Calculated properties

According to HSE06, ordered In$_{0.5}$Ga$_{0.5}$Se [#160] has a calculated VBM–CBM gap of 1.27 eV. At the HSE06 level, Rb$_{2}$GeBr$_{4}$ [#139] shows a calculated VBM–CBM gap of 1.55 eV. According to r2SCAN+rVV10, Tl$_{4}$Ge$_{3}$Te$_{5}$ [#1] has a calculated VBM–CBM gap of 0.72 eV. At the LDA (VWN) level, BaAlGeH [#156] shows a calculated VBM–CBM gap of 0.65 eV. At the HSE06 level, ordered Sc$_{0.5}$In$_{0.5}$N [#38] shows a calculated VBM–CBM gap of 1.87 eV. At the r2SCAN level, Zn$_{2}$Ga$_{2}$Te$_{5}$ [#44] shows a calculated VBM–CBM gap of 0.51 eV. According to rSCAN, TiSn2PtSe8 [C2/m] (on the lattice of ZrSn2PtSe8) has a calculated VBM–CBM gap of 0.30 eV. According to HSE06@PBE, rock-salt MgS [Fm-3m] (+3% uniaxial strain along [110]) has a calculated VBM–CBM gap of 3.56 eV. At the r2SCAN level, cubic lutetium dihydride shows a calculated VBM–CBM gap of 0.00 eV. In the lab, it shows a band gap of 0 eV (a metal, no gap). At the HSE06@PBE level, AlBN2 [Pm] (+3.6% shear strain between [010] and [100]) shows a calculated VBM–CBM gap of 2.77 eV. At the LDA level, HfTiNbN3 [Imm2] shows a calculated VBM–CBM gap of 0.00 eV. According to r2SCAN, TiAg$_{3}$ [#123] has a calculated VBM–CBM gap of 0.00 eV. At the PBE0@PBE level, a two-dimensional crystal of CdBrI (in-plane ε$_{xx}$ = ε$_{yy}$ = -0.8%) (remark: doubtful: the k-points may have missed a band edge, or a crossing of bands) shows a calculated VBM–CBM gap of 4.31 eV. According to HSE06 with spin-orbit coupling, SbOBr (antimony oxybromide) [#129] has a calculated VBM–CBM gap of 2.22 eV. At the LDA level, WSiC$_{2}$ [#186] shows a calculated VBM–CBM gap of 0.00 eV. According to HSE06, RbNdO$_{2}$ [#166] (remark: 4f levels left out) has a calculated VBM–CBM gap of 4.84 eV.